Calculated properties

ZnP2 (space group Pna21) was studied in hybrid DFT (HSE06), where its longest P–X distance (X = first-shell neighbor) equals 2.418 angstrom.
La2AsTe (space group R-3m) was studied in DFT (LDA), where its ΔEf equals -1.7 eV per atom.
Sc3TaAl8 (space group R3m) was studied in DFT (r2SCAN), where its atomic volume equals 17 Å^3/atom.
SrMoO4 (space group P21/m) was studied in DFT (r2SCAN), where its atomic volume equals 15 Å^3/atom. In experiments on SrMoO4 (I41/a), the volume is 14.71 Å³/atom (diffraction).
La2MgCrO6 (space group P-1) was studied in r2SCAN+U, where its dE_g/dP equals -3.5 meV/GPa, its calculated ∂Eg/∂(ln V) equals 0.58 eV, its calculated slope of the minimum direct gap vs. ln(V/V0) equals 0.58 eV, its volume dependence of the magnetic moment, ∂ln m/∂ln V equals 0.33 and its bulk modulus equals 164 GPa.
WMo3Te2Se6 (space group P-6m2) (at 300 K) was studied in r2SCAN+rVV10, where its lattice thermal conductivity along the a axis equals 41 W m-1 K-1, its κ_lat (b axis) equals 41 W m-1 K-1 and its κL,c equals 0.97 W m-1 K-1.
Within G0W0 from PBE, zero-dimensional perovskite Cs4PbBr6 (space group R-3c) (on the r2SCAN+rVV10 structure) is found to have a calculated min. direct gap of 5.97 eV. Experiment gives it an optical gap of 3.6 eV (powder, 295 K, diffuse reflectance).
Within DFT (r2SCAN), Ca3AgAl3Si2 (space group P-62m) is found to have a N_3d(EF) of Ca in states/(eV·Ca atom) of 0.12, a N_4d(EF) of Ag in states/(eV·Ag atom) of 0.069, a N_3p(EF) of Al in states/(eV·Al atom) of 0.17 and a N_3p(EF) of Si in states/(eV·Si atom) of 0.15.